DFT results

We ran r2SCAN meta-GGA on Ca3PdP2 [Pnma, no. 62] and found that its hydrostatic pressure coefficient of the energy gap is 3.7 meV/GPa, its computed dE_g/d ln V is -0.20 eV, its computed hydrostatic deformation potential of the lowest direct gap (dE/d ln V) is -0.20 eV and its bulk modulus is 55.4 GPa. When scheelite-type ScVO4 is calculated with r2SCAN meta-GGA, the hydrostatic pressure coefficient of the energy gap is 1.7 meV/GPa, the computed dE_g/d ln V is -0.30 eV, the computed hydrostatic deformation potential of the lowest direct gap (dE/d ln V) is -0.30 eV and the bulk modulus is 172 GPa. Experimentally, ScVO4 (zircon, I41/amd) has a bulk modulus of 178 GPa (300 K, high-pressure powder XRD).